First-principles data

HSE06 gives EuV2O6(IO3) (space group #57) a calculated VBM–CBM gap of 2.70 eV.
r²SCAN gives intermetallic La2Y (space group #62) a calculated VBM–CBM gap of 0.00 eV.
HSE06 predicts that intermetallic Ag5Li3 (space group #123) (pressure: 6 GPa) has a calculated VBM–CBM gap of 0.00 eV.
HSE06 gives K3Ru2O6 (space group R3) a calculated VBM–CBM gap of 1.72 eV.
r²SCAN gives Sc5Sb3 (space group Pnma) a calculated VBM–CBM gap of 0.00 eV.
HSE06 predicts that LiGa2SbSe2 (space group P63mc) has a calculated VBM–CBM gap of 2.00 eV.
HSE06 gives the barium gallium uranium oxide Ba2GaUO6 (space group #225) a calculated VBM–CBM gap of 4.02 eV.
HSE06 predicts that C4H11NBr2 (space group #62) has a calculated VBM–CBM gap of 5.51 eV.
HSE06 predicts that RaBAsO5 (space group P3121) has a calculated VBM–CBM gap of 5.70 eV.
HSE06 gives C10H10Br4I2N2O2U (space group #2) a calculated VBM–CBM gap of 3.51 eV.
HSE06 predicts that FeScO2Cl2 (space group #25) has a calculated VBM–CBM gap of 3.43 eV.
r2SCAN+rVV10 gives ZrSeS (space group #31) a calculated VBM–CBM gap of 0.82 eV. Experiment gives ZrSeS (alloy, P-3m1) a band gap of 1.32 eV (optical absorption).